Simulation summary

tetragonal AlInP₂ in No. 115 by PBE -> volume per atom 23.4 Å^3/atom
matlockite-type CaFCl by LDA -> CBM effective mass 0.62 m_e
tetragonal HfMoSn₄ in No. 140 by r²SCAN -> bulk modulus B 106 GPa
orthorhombic Bi(CN₂)F in No. 47 by HSE06 -> calculated band gap 1.90 eV
orthorhombic BWO in No. 41 by r²SCAN -> D_calc 9.23 g/cc, decomposition energy (negative if stable) -46 meV/atom, cohesive energy of the solid 5.13 eV/atom; vs experiment: Bi2WO6 (Pca21): density 9.5 g/cm³
tetragonal Ru₂Pt₂NiAl₅ in No. 99, neutral Vac(Al) (next to 6 Al, 4 Pt and 4 Ru), cell size N_atoms = 40 by r²SCAN -> density of states within about 0.4 eV of the Fermi energy 0.450 states/eV per atom
MgV2O4 in I41/a by r²SCAN+U -> formation energy from the elements -2.70 eV/atom
β-Zr in Im-3m by PBEsol -> volume per atom 21.8 Å^3/atom; vs experiment: volume 23.72 Å³/atom (diffraction)
tetragonal Hg₂TeS in No. 115 by r²SCAN -> Debye temperature from elastic constants 112.8 K
titanium mononitride by MEAM (force field) -> volume per atom 9.6 Å^3/atom; vs experiment: volume 9.51 Å³/atom (diffraction)
iridium, (001) biaxial strain, ε = +1.5% by optB86b-vdW -> calculated band gap 0.00 eV; vs experiment: unstrained Ir (fcc, Fm-3m): band gap 0 eV (a metal, no gap)
orthorhombic Cu₂ZnTiS₄ in No. 28 by r²SCAN -> volume per atom 20.7 Å^3/atom
orthorhombic Ru₃As₄Te₂ in No. 58 by r²SCAN+rVV10 -> D_calc 8.48 g/cc, cohesive energy of the solid 4.57 eV/atom
hexagonal Ti₂Hg₂C in No. 194 by r²SCAN -> D_calc 10.15 g/cc, cohesive energy of the solid 4.11 eV/atom, DOS at E_F 0.335 per eV per atom
(010)-oriented orthorhombic Ru₂PAs surface in No. 26, 6.5 Å thick layer by PET-OMat-S (machine-learned potential) -> surface energy γ 1.82 J/m2
rhombohedral zinc fluorotitanate in No. 148 by HSE06 -> calculated smallest direct band-gap energy E_g,dir 6.53 eV